{"compound": "Ag₅Zn₄Al", "space_group": "P4/mmm", "method": "r2SCAN", "K0 [GPa]": 109}
{"compound": "bulk Janus 3R-MoSSe", "method": "rev-vdW-DF2", "lowest optical-branch frequency at the BZ center (negative for an imaginary mode) [cm-1]": 204.1}
{"compound": "ZnSnGePAs", "space_group": "P1", "method": "HSE06", "calculated energy band gap [eV]": 0.38}
{"compound": "AgBiOSe", "space_group": "Pca2₁", "method": "r2SCAN", "Vzz(O) [×10²¹ V/m²]": -1.35, "electric field gradient asymmetry η at the oxygen nucleus": 0.53, "abs(CQ) for O [MHz]": 0.835, "position of the highest-frequency peak in the oxygen NQR spectrum [MHz]": 0.239, "Vzz(Se) [×10²¹ V/m²]": 12.4, "electric field gradient asymmetry η at the selenium nucleus": 0.30}
{"compound": "Li2CdSiTe4", "space_group": "I-42m", "method": "HSE06", "calculated energy band gap [eV]": 2.12}
{"compound": "Mn₂Fe₄SnSi", "space_group": "P4/nmm", "system": "2 + 2 superlattice", "method": "PBEsol", "enthalpy of formation [eV/atom]": -0.17}
{"compound": "monoclinic As₂Te₃", "system": "nickel substitutional on arsenic, site 4i at 0.29 0 0.86, in the growth that favours it most", "method": "r²SCAN+rVV10 with HSE06 band edges", "ΔHf (EF = E_VBM + Eg/2) [eV]": 0.81}
{"compound": "Na₂TlFeO₄", "space_group": "P2/m", "method": "r²SCAN+U", "CBM effective mass [m_e]": 0.38}
{"compound": "Y4SnBi2", "space_group": "I-42d", "method": "r²SCAN+rVV10", "size of the spin moment per yttrium atom with spin-orbit interaction included [μB]": 0.25, "spin contribution to the total magnetic moment with SOC [μB per formula unit]": 2.05}
{"compound": "Y₂LuScO₆(112̄0) surface", "space_group": "P6̄m2", "system": "7.2 Å film", "method": "PBEsol", "E_vac − E_CBM [eV]": 1.82}
{"compound": "Ca₃Cu₂Zn₂As₄", "space_group": "P3̄m1", "system": "oxygen substitutional on arsenic, site 2d at 1/3 2/3 0.39", "method": "HSE06", "acceptor ionization energy (0/−1) [eV]": 0.00, "trap depth Ec − Et (0/−1) [eV]": 0.67}
{"compound": "VCrPt₄", "space_group": "Pmmm", "system": "-1.5% uniaxial strain along [010]", "method": "r2SCAN", "remark": "doubtful", "lowest optical-branch frequency at the BZ center (negative for an imaginary mode) [cm-1]": 65.99}
{"compound": "Rb₆V₃Br₁₄", "space_group": "P3", "method": "r²SCAN+U+rVV10", "magnetization [T]": 0.10}
{"compound": "Th₂C₂Sb", "space_group": "C2/c", "method": "r2SCAN", "calculated density [g/cm^3]": 9.09, "energy above the convex hull of competing phases [meV/atom]": -54, "energy of cohesion [eV/atom]": 6.66, "Fermi-level density of states [per eV per atom]": 0.19}
{"compound": "rhombohedral Ba₂BiSbO₆", "system": "bismuth on the barium site", "method": "r²SCAN with HSE06 band edges", "remark": "further charges may be stable", "ZPL (h⁺ capture at q = 0) [eV]": 1.96, "Franck–Condon relaxation energy on hole trapping by the 0 charge state [eV]": 1.44, "average phonon energy ⟨ħω⟩ for hole trapping at a defect of charge 0 [meV]": 32, "lower limit on the Huang–Rhys factor for hole capture by a center of charge 0": 45.8, "classical activation energy for non-radiative capture of a hole by the defect with charge 0 [eV]": 0.05}
{"compound": "L12 CrPt3", "space_group": "Pm-3m", "system": "Ir substituting for Cr, 1 in 8", "method": "r²SCAN-L", "remark": "doubtful", "DOS near EF (about ±0.4 eV) [states/eV per atom]": 1.179, "spin polarisation in the vicinity of the Fermi level [%]": 39.55, "net μ_spin per cell [μB]": 18.77, "highest spin moment of any atom [μB]": 2.967}
{"compound": "BaCaIn2N2", "space_group": "Imma", "system": "on the lattice of BaSrIn2N2", "method": "PET-OMAD-S (machine-learned potential)", "lowest optical-branch frequency at the BZ center (negative for an imaginary mode) [cm-1]": -156.8}
{"compound": "NiIrBe₃", "space_group": "I4mm", "method": "r2SCAN", "magnetic moment per atom [μB per atom]": 0.00}
{"compound": "vertical CdI₂/WSe₂ heterostructure of monolayers", "method": "r²SCAN+rVV10 with HSE06 band edges", "CBO (CdI₂ − WSe₂) [eV]": -0.0392}
{"compound": "melt-quenched amorphous Zn₀.₄₉Sn₀.₂₉Al₀.₁₂Ga₀.₁O₁.₄", "method": "r²SCAN+rVV10", "remark": "a learned potential made the glass", "electronic dielectric constant": 3.95, "static relative permittivity": 13.1}
{"compound": "amorphous ZrO2", "system": "Pd on Zr's site", "method": "HSE06", "remark": "this method missed its lab check; a learned potential made the glass; only 3 of 6 sites gave a value; often inside a band", "SD of vertical charge transition level from E_VBM across defect sites (q: -3 → -4) [eV]": 0.00}
{"compound": "BiInS₃", "space_group": "Ama2", "method": "HSE06", "calculated energy band gap [eV]": 1.88, "experiment": "BiInS3 (Pnma): band gap 1.3 eV (film, 500 nm, optical absorption)"}
{"compound": "MgCN2", "space_group": "R-3m", "method": "HSE06+BSE", "ground-state direct-exciton binding energy [eV]": 1.532, "BSE refractive index at 589 nm": 1.927}
{"compound": "BaCa₂ZnS₄", "space_group": "Cmcm", "method": "r2SCAN", "CBM effective mass [m_e]": 0.46}
{"compound": "Nb6Mo5Si", "space_group": "Immm", "method": "r2SCAN", "(ρλ)_max (worst transport axis) [×10⁻¹⁶ Ω m²]": 15.5}
{"compound": "Mg₂PaPuO₈", "space_group": "Cmmm", "method": "r2SCAN", "average partial charge on magnesium by Bader partitioning [e]": 1.78, "average partial charge on protactinium by Bader partitioning [e]": 2.97, "average partial charge on plutonium by Bader partitioning [e]": 2.78, "average partial charge on oxygen by Bader partitioning [e]": -1.16}
{"compound": "TiN", "space_group": "I4/mmm", "method": "r2SCAN", "DOS near EF (about ±0.4 eV) [states/eV per atom]": 0.411}
{"compound": "Cs2PbGeCl6", "space_group": "Fm-3m", "method": "r²SCAN+rVV10", "energy above hull (E_hull) [meV/atom]": 23, "energy of cohesion [eV/atom]": 3.35, "calculated density [g/cm^3]": 3.94, "formation energy E_f calculated with spin–orbit coupling (SOC) [eV/atom]": -1.665}
{"compound": "Ta₂Ni₂Pt", "space_group": "P4/mbm", "method": "r2SCAN", "electronic DOS at the Fermi energy [per eV per atom]": 0.58}
{"compound": "BeSnP₂", "space_group": "I4̄2d", "system": "hole-type charge carriers", "method": "r²SCAN+SOC", "Seebeck coefficient (1e+18 cm⁻³ doping, 900 K) [μV K⁻¹]": 653, "Seebeck coefficient (1e+19 cm⁻³ doping, 900 K) [μV K⁻¹]": 461, "Seebeck coefficient (1e+20 cm⁻³ doping, 900 K) [μV K⁻¹]": 271, "Seebeck coefficient (1e+21 cm⁻³ doping, 900 K) [μV K⁻¹]": 111}
{"compound": "C₇H₁₆B₉N", "space_group": "Cc", "method": "r²SCAN+rVV10 shifted to the HSE06 gap", "n(0)": 1.85, "high-frequency dielectric constant": 3.41, "n(589 nm)": 1.90, "double refraction at long wavelengths": 0.230, "Δn(589 nm)": 0.289, "Abbe no.": 19}
{"compound": "Ca₄MgB₃N₆", "space_group": "Im3̄m", "method": "r2SCAN", "position of the highest-frequency peak in the nitrogen NQR spectrum [MHz]": 0.197}